Computed values

* rock-salt tin monoarsenide (space group Fm-3m): r2SCAN with the coupling to phonons r2SCAN Sommerfeld coefficient 2.26 mJ/(mol K²) [experiment: Sommerfeld coefficient = 2.66 mJ/(mol K²) (from 0.4 to 6 K, by thermal relaxation calorimetry, on a crystal)]
* Co5Fe2Ge (space group Pbam): r2SCAN ΔE_hull 97 meV atom⁻¹, E_coh per atom 4.67 eV/atom, Fermi-level density of states 0.57 per eV per atom, unenhanced Sommerfeld coefficient γ 10.72 mJ/(mol K²), ρ 8.74 g/cc
* amorphous Si0.45H0.39C0.16 (ρ = 2.186 g/cm³): r2SCAN+rVV10 (remark: a learned potential made the glass; the alloy has partly unmixed) lattice vibrational entropy at room temperature 1.54 k_B per atom, vibrational zero-point energy 161 meV atom⁻¹
* Cu2NiSn2 (space group P-6m2): PBEsol+DMFT Sommerfeld coefficient 3.345 mJ/(mol K²)